Simulation summary

According to r2SCAN, Sr₂Se₃ (No. 109) (P = 1 GPa) (remark: without LO-TO splitting) has a highest Γ-point phonon frequency of 261 1/cm.
According to PET-OMat-S+D3(BJ) (machine-learned potential), Cd3ZnSe4 (R3m) (at 2 GPa) (remark: without LO-TO splitting) has a highest Γ-point phonon frequency of 232 1/cm.
According to MACE-MPA-0 (machine-learned potential), TaW2Nb2 (I4/mmm) (remark: without LO-TO splitting) has a highest Γ-point phonon frequency of 237 1/cm.
At the r2SCAN level, ZrRhAs (F-43m) (remark: without LO-TO splitting) shows a highest Γ-point phonon frequency of 222 1/cm.
At the PET-OMat-S (machine-learned potential) level, Be₂CuAlTe₄ (No. 121) (P = 3 GPa) (remark: without LO-TO splitting) shows a highest Γ-point phonon frequency of 488 1/cm.
When BiSbO4 (C2/c) is measured, the highest zone-centre phonon is 783 cm⁻¹ (powder, Raman). According to r2SCAN, kyawthuite (BiSbO4) (C2/c) (remark: without LO-TO splitting) has a highest Γ-point phonon frequency of 774 1/cm.
According to rVV10, ZrSeTe (C2/m) (-1.6% uniaxial strain along [100]) (remark: without LO-TO splitting) has a highest Γ-point phonon frequency of 222 1/cm.
At the r²SCAN+U level, Ba2FeRuO6 (Fm-3m) (remark: without LO-TO splitting) shows a highest Γ-point phonon frequency of 712 1/cm.
According to HSE06, Li2HgGeS2Te2 (Fmm2) (remark: without LO-TO splitting) has a highest Γ-point phonon frequency of 387 1/cm.
At the HSE06 level, La₂AgGa₃ (No. 156) (P = 1.5 GPa) (remark: without LO-TO splitting) shows a highest Γ-point phonon frequency of 192 1/cm.
According to PBEsol, Al3BAs4 (Pmm2) (remark: without LO-TO splitting) has a highest Γ-point phonon frequency of 582 1/cm.
According to MACE-MPA-0 (machine-learned potential), ZrTa3Al2C2 (P3m1) (remark: without LO-TO splitting) has a highest Γ-point phonon frequency of 556 1/cm.